Computed values

| crystal | space group | system | method | remark | result | lab value |
|---|---|---|---|---|---|---|
| Bi2ScGaO6 | Cm, No. 8 | - | r²SCAN+rVV10 | - | density 7.89 g/cm³; cohesive energy 5.06 eV/atom | - |
| Ba2Lu2O5 | Pbam, No. 55 | - | DD-r²SCANH with spin-orbit coupling | - | excess of the least direct gap over the band gap by DD-r2SCANH 0.18 eV | - |
| cubic zirconium oxysulfide | - | - | r²SCAN+rVV10 | - | density 4.98 g/cm³; energy above competing phases -46 meV/atom; cohesive energy 6.81 eV/atom | density = 4.87 g/cm³ (cubic) |
| Li3La | Pm-3m, No. 221 | - | PBE | - | volume 27.3 Å³/atom | - |
| ScNi4P2 | P42/mnm | - | PBEsol | - | net moment 0.00 μB/atom | - |
| TaRuCN | P3m1 | - | PBEsol | - | resistivity times mean free path, ρλ (mean over directions) 9.353 10⁻¹⁶ Ω m²; resistivity times mean free path, ρλ (in the basal plane) 7.833 10⁻¹⁶ Ω m²; resistivity times mean free path, ρλ (along c) 15.28 10⁻¹⁶ Ω m²; Poisson's ratio (Hill average) 0.312; longitudinal speed of sound in a polycrystal 5.848 km/s; transverse speed of sound in a polycrystal 3.054 km/s | - |
| Sc3AgN | Pm-3m, No. 221 | - | PBEsol | - | bulk modulus 115 GPa | - |
| Tl4TeO5 | I4/m | - | r²SCAN+rVV10 | - | density 9.51 g/cm³; cohesive energy 3.60 eV/atom | - |
| RaHfS3 | P63/mmc | - | HSE06 | - | calculated least direct gap 0.99 eV | - |
| boron nitride | P-6m2, No. 187 | - | GW (G₀W₀@PBE) | - | calculated band gap 6.00 eV | optical gap = 6.04 eV (deep-UV cryogenic micro-photoluminescence of the exciton) |
| β-uranyl sulfate | - | - | r²SCAN | - | electronic permittivity 3.24; lowest optical vibration 29 cm⁻¹; highest vibration at Γ, with the longitudinal shift 1241 cm⁻¹; width of negative permittivity between 770 and 1250 cm⁻¹ 40 cm⁻¹ | - |
| Cs2Ni3S4 | P63/mmc, No. 194 | temperature: 600, bands: hse06, doping: 21 | Boltzmann transport with scattering in proportion to the density of states (r²SCAN's bands fitted to HSE06's, with spin-orbit coupling) | - | Seebeck coefficient with 10²¹ electrons per cm³ at 600 K, with scattering in proportion to the density of states -102 μV/K; Seebeck coefficient with 10²¹ holes per cm³ at 600 K, with scattering in proportion to the density of states 91 μV/K | - |
| MnPtO4 | I41md, No. 109 | - | r²SCAN+U | - | density 8.63 g/cm³ | - |
| AuGa | Pnma | - | r²SCAN | - | volume 17.7 Å³/atom | volume = 17.14 Å³/atom (diffraction) |
| wurtzite boron phosphide | - | - | PBE+D3 | - | volume 11.9 Å³/atom | BP (F-43m): volume = 11.77 Å³/atom (diffraction) |
| TiAsSe | C2/m, No. 12 | - | r²SCAN+rVV10 | - | shear modulus 83 GPa; Young's modulus 199 GPa | - |
| Ti2RuAl | P4/mmm, No. 123 | - | LDA | - | volume 14.5 Å³/atom | - |
| Cd7Te6Br2 | P-4m2, No. 115 | - | r²SCAN+rVV10 | - | exfoliation energy 16.0 meV/Å² | - |
| SiGe | R-3m | - | Tersoff (force field) | without LO-TO splitting | top optical phonon 506 cm-1 | Si0.5Ge0.5 (diamond-type random alloy, Fd-3m): highest zone-centre phonon = 490 cm⁻¹ (film, 300 K, Raman scattering) |
| IrPd | P4/mmm, No. 123 | - | PBE | - | volume 14.8 Å³/atom | - |
| hexagonal niobium diboride | - | -0.5% uniaxial strain along [0001] | PBEsol | - | mean transverse strain 0.134 % | - |
| Y2CSe | R-3m, No. 166 | - | r²SCAN | - | net moment 0.00 μB/atom | - |
| lithium oxalate | P21/c, No. 14 | - | HSE06 | - | calculated band gap 5.24 eV | - |
| InTiTaO6 | P21/c, No. 14 | - | r²SCAN | - | volume 11.5 Å³/atom | - |
| TiFeSi | P-62m, No. 189 | - | r²SCAN | - | density 5.54 g/cm³; energy above competing phases -31 meV/atom; cohesive energy 5.32 eV/atom | TiFeSi (ordered Fe2P-type superstructure, orthorhombic, Ima2): density = 5.51 g/cm³ (X-ray density) |
| TiVSi4 | Amm2 | (010) surface, 3.5 Å film | optB88-vdW | - | calculated band gap 0.00 eV | - |
| Na2Pd3In | R-3m, No. 166 | - | r²SCAN | - | shear modulus 34 GPa; Young's modulus 90 GPa | - |
| BaCu2S2 | I4/mmm | - | r²SCAN | - | lattice constant a 3.888 Å; lattice constant c 12.63 Å; density 5.714 g/cm³; mean distance to the nearest neighbour 2.565 Å | a = 3.91 Å |
| tungsten ditelluride | P-6m2, No. 187 | - | r²SCAN | - | density-of-states mass of the electrons 1.82 mₑ; electron mass in the lightest direction 0.52 mₑ; electron mass in the heaviest direction 0.63 mₑ; electrons' distance to the next band at their edge 0.90 eV; density-of-states mass of the holes 1.29 mₑ; hole mass in the lightest direction 0.49 mₑ | - |
| ScInAlN3 | P3m1, No. 156 | - | PBEsol | - | bulk modulus 213 GPa | - |
| calcium cyanamide | R-3m, No. 166 | +4.5% uniaxial strain along [0001] | PBEsol | - | lowest optical phonon at the zone centre (negative if imaginary) 229.3 cm⁻¹; mean lattice thermal conductivity at 300 K 18.56 W/(m K); lattice thermal conductivity across the c axis at 300 K 16.87 W/(m K); lattice thermal conductivity along the c axis at 300 K 21.94 W/(m K); mean lattice thermal conductivity at 300 K with a single isotope of each element 18.87 W/(m K) | - |
| Mg3AsCl3 | Pm-3m, No. 221 | - | r²SCAN+rVV10 | - | energy of formation -1.66 eV/atom | - |